{"compound": "PdBi", "space_group": "Cmc21", "method": "r2SCAN meta-GGA", "energy above the hull (EAH) [meV/atom]": 42, "cohesive energy [eV/atom]": 3.45, "density of states at the Fermi energy [per eV per atom]": 0.41, "unrenormalised electronic heat capacity coefficient [mJ/(mol K²)]": 1.92, "mass per unit volume [g/cc]": 12.21, "formation energy E_f calculated with spin–orbit coupling (SOC) [eV/atom]": -0.190, "observed": "PdBi (P21): Sommerfeld coefficient = 4.42 mJ/(mol K²) (below 5 K, from the heat capacity, on a single crystal); PdBi (sobolevskite, P63/mmc): density = 11.88 g/cm³ (X-ray density)"}
{"compound": "trigonal scandium titanium nitride ScTiN", "space_group": "P3m1", "system": "constrained to the ScZrN lattice", "method": "PBEsol+DMFT", "linear specific heat coefficient γ [mJ/(mol K²)]": 7.302}
{"compound": "cristobalite-type boron arsenate (BAsO4)", "method": "r2SCAN+rVV10, harmonic, at constant volume", "isochoric heat capacity at 298 K from r2SCAN harmonic lattice dynamics [J/(mol K)]": 86.4}
{"compound": "monoclinic FeNi₅Rh₄ intermetallic", "space_group": "C2/m", "method": "r2SCAN meta-GGA", "energy above the hull (EAH) [meV/atom]": 35, "cohesive energy [eV/atom]": 4.99, "density of states at the Fermi energy [per eV per atom]": 0.87, "unrenormalised electronic heat capacity coefficient [mJ/(mol K²)]": 20.4, "mass per unit volume [g/cc]": 10.34}
{"compound": "hexagonal lanthanum platinum arsenide LaPtAs", "space_group": "P6₃/mmc", "method": "r2SCAN meta-GGA", "energy above the hull (EAH) [meV/atom]": 0.0, "cohesive energy [eV/atom]": 5.63, "density of states at the Fermi energy [per eV per atom]": 0.21, "unrenormalised electronic heat capacity coefficient [mJ/(mol K²)]": 1.47, "mass per unit volume [g/cc]": 10.04, "formation energy E_f calculated with spin–orbit coupling (SOC) [eV/atom]": -1.453}
{"compound": "monoclinic Gd₂Cl₃ (gadolinium sesquichloride)", "space_group": "C2/m", "method": "r2SCAN+rVV10", "C_V at 50 K [J/(mol K)]": 42.5, "C_V at 100 K [J/(mol K)]": 85.0, "C_V at 200 K [J/(mol K)]": 112.0, "C_V at 298 K [J/(mol K)]": 118.5, "C_V at 600 K [J/(mol K)]": 123.0, "C_V at 1000 K [J/(mol K)]": 124.0}
{"compound": "rock-salt ScS", "space_group": "Fm-3m", "method": "r2SCAN with the coupling to phonons", "r2SCAN electronic specific heat coefficient γ, including any spin-orbit correction [mJ/(mol K²)]": 4.51, "observed": "Sommerfeld coefficient = 5.16 mJ/(mol K²) (below 9 K, from the specific heat, on a polycrystal)"}
{"compound": "In2Ge2O7", "space_group": "Fd-3m", "method": "r2SCAN, harmonic, at constant volume", "isochoric heat capacity at 298 K from r2SCAN harmonic lattice dynamics [J/(mol K)]": 202}